We ran r2SCAN+rVV10 on amorphous B32H28N25C15 at 1.753 g/cm³ (remark: a learned potential made the glass) and found that its Young's modulus E is 105.713 GPa, its ⟨CN⟩ is 3.218, its average bond length d_avg is 1.487 Å, its formation energy per atom is -0.534 eV atom⁻¹ and its p is 1.117 GPa. We ran r2SCAN meta-GGA on RbAg3Te2 [P-3m1] (+1.6% biaxial strain in the (0001) plane, other dimensions held) and found that its strain energy is 2.102 meV atom⁻¹ and its mean biaxial stress (tension positive) is 0.544 GPa. We ran r2SCAN meta-GGA on BaSeO4 (barium selenate) [I41/amd, no. 141] (remark: without LO-TO splitting) and found that its highest Γ-point phonon frequency is 867 cm⁻¹. We ran AMSET without the carriers' screening of phonons (r2SCAN's bands fitted to HSE06's, with spin-orbit coupling) on CdIn2GeN4 [Pmn21] (temperature: 300, bands: hse06, carriers: holes, doping: 19) and found that its p-type Seebeck coefficient S (10¹⁹ cm⁻³, 300 K, AMSET) is 348 μV/K, its p-type PF_max (AMSET, 300 K) is 9.7 μW/(cm K²), its AMSET best-axis power factor S²σ at optimal hole doping at 300 K is 11.4 μW/(cm K²), its AMSET p-type PF_best/PF_worst at 300 K and the optimal doping for the best axis is 1.5 and its dimensionless figure of merit at 300 K, optimized over hole concentration, for an assumed phonon thermal conductivity is 0.22. When La2PtN2 [I4/mmm, no. 139] is calculated with MACE-MPA-0 (machine-learned potential), the frequency of the lowest Γ-point optical mode (negative values denote imaginary frequencies) is 71.69 cm⁻¹. We ran r2SCAN+D3(BJ) on C3BrN [P21/m, no. 11] (under 1 GPa) (remark: without LO-TO splitting) and found that its highest Γ-point phonon frequency is 2312 cm⁻¹. We ran HSE06 hybrid DFT on BiCrO3 (bismuth chromite) [R3c, no. 161] and found that its computed E_g^dir is 3.789 eV and its maximum atom-resolved spin moment is 2.823 μB. Experiment gives BiCrO3 (C2/c) an ordered moment of 2.55 μB (for Cr, by neutron diffraction). We ran r2SCAN+U on CoIn2TeO8 [Cmmm] and found that its absolute local spin moment on Co including SOC is 2.44 μB. We ran HSE06 with spin–orbit coupling on holes in Hf3O3N2 [Cmc21, no. 36] and found that its maximum S²σ/τ at 300 K is 15 ×10¹⁰ W/(m K² s), its maximum S²σ/τ at 600 K is 22 ×10¹⁰ W/(m K² s) and its maximum S²σ/τ at 900 K is 23 ×10¹⁰ W/(m K² s). We ran r2SCAN meta-GGA on Ti4SiC2S [P-6m2, no. 187] (remark: metallic, and in good metals electrons carry most of the heat) and found that its Wiedemann–Franz estimate of κ_e at T = 300 K is 25 W/m-K, its B/G is 1.33, its longitudinal sound velocity v_L is 8.93 km s⁻¹, its transverse sound velocity is 5.47 km s⁻¹, its mean acoustic wave velocity is 6.04 km s⁻¹, its Debye temperature (Θ_D) is 771 K and its minimum phonon thermal conductivity is 2.0 W/m-K. We ran r2SCAN+rVV10 on CaLa2MgO [P4/mmm] and found that its formation enthalpy is -1.28 eV atom⁻¹. When orthorhombic YF3(010)/orthorhombic P(010) is calculated with r2SCAN+rVV10, the interface separation energy is 0.268 J/m2, the shortest nearest-neighbor distance across the interface is 3.01 Å and the interface dipole Δ is 0.0172 eV. We ran r2SCAN meta-GGA on Ti8Nb3SbO26 [P2/m, no. 10] and found that its shear modulus G is 66 GPa and its elastic modulus is 176 GPa. We ran r2SCAN meta-GGA on sodalite-type Ca4Al6O12Te and found that its maximum TSM electromechanical coupling k² is 9.1 %, its largest thin-film piezoelectric coefficient e_31,f is 0.61 C/m² and its largest energy harvesting figure of merit e_31,f²/ε is 4.7 GPa. We ran r2SCAN meta-GGA on NaAlSiSe4 [I-4, no. 82] and found that its m_e* is 0.76 m_0. When Y2CoGa8 [P4/mmm, no. 123] is calculated with r2SCAN meta-GGA, the dω/dP of the highest-frequency phonon is 5.5 cm-1/GPa, the mode Grüneisen parameter of the highest-frequency phonon is 1.89, the lowest mode Grüneisen constant from 50 cm-1 upwards is 0.94 and the bulk modulus B is 85 GPa.